DFT results

Q: What does PBE give for the (111) surface of cubic Al₂IrLi (space group Fm3̄m)?
A: The work function is 3.5 eV.

Task: estimate the r2SCAN+rVV10 result for hexagonal antimony trifluoride (space group P6₃).
Answer: computed bandgap energy 4.9 eV
As measured, SbF3 (Ama2) has an optical gap of 4.3 eV (UV-vis-NIR absorption edge).

Q: What does r2SCAN give for TlYS2 (space group P63/mmc)?
A: The formation enthalpy is -1.7 eV/atom.

Task: estimate the PBE result for Li2ZrSe3 (space group P63/mcm).
Answer: computed bandgap energy 0.0 eV